| Element | Atomic electron affinity (eV) |
|---|---|
| potassium | 0.50 |
| tellurium | 1.97 |